Computed values

Q: What does r2SCAN+rVV10 give for BaCa2MgSe4 in Cmcm?
A: The slope of E_g versus pressure is -42.5 meV/GPa, the calculated slope of E_g versus the natural logarithm of volume is 1.95 eV, the calculated dE_g^dir/d ln V is 1.16 eV and the modulus of hydrostatic compression is 45.9 GPa.

Q: What does r2SCAN+rVV10 give for BaGd2S4 in Pnma, orthorhombic?
A: The slope of E_g versus pressure is -45.5 meV/GPa, the calculated slope of E_g versus the natural logarithm of volume is 2.72 eV, the calculated dE_g^dir/d ln V is 2.72 eV, the logarithmic volume derivative of the magnetic moment is 0.01 and the modulus of hydrostatic compression is 59.7 GPa.

Q: What does DFT-r2SCAN give for HfNb3O6 in R-3, rhombohedral?
A: The slope of E_g versus pressure is -9.6 meV/GPa, the calculated slope of E_g versus the natural logarithm of volume is 1.46 eV and the modulus of hydrostatic compression is 152 GPa.

Task: estimate the DFT-r2SCAN result for AgAuGa2S4 in I-4, tetragonal.
Answer: slope of E_g versus pressure 46.6 meV/GPa, calculated slope of E_g versus the natural logarithm of volume -3.45 eV, calculated dE_g^dir/d ln V -3.45 eV and modulus of hydrostatic compression 73.9 GPa

Q: What does r2SCAN+U give for Ba2VSi2O8 in P4bm, tetragonal?
A: The slope of E_g versus pressure is 0.9 meV/GPa, the calculated slope of E_g versus the natural logarithm of volume is -0.07 eV, the calculated dE_g^dir/d ln V is 0.03 eV, the logarithmic volume derivative of the magnetic moment is 0.20 and the modulus of hydrostatic compression is 83.2 GPa.

Task: estimate the DFT-r2SCAN result for NaBeAsO4 in I-4, tetragonal.
Answer: slope of E_g versus pressure 53.6 meV/GPa, calculated slope of E_g versus the natural logarithm of volume -3.45 eV, calculated dE_g^dir/d ln V -5.08 eV and modulus of hydrostatic compression 64.5 GPa

In experiments on LaAlO3 (R-3c), the bulk modulus is 190 GPa.
Q: What does DFT-r2SCAN give for rhombohedral perovskite LaAlO3?
A: The slope of E_g versus pressure is -6.4 meV/GPa, the calculated slope of E_g versus the natural logarithm of volume is 1.29 eV, the calculated dE_g^dir/d ln V is 1.88 eV and the modulus of hydrostatic compression is 201 GPa.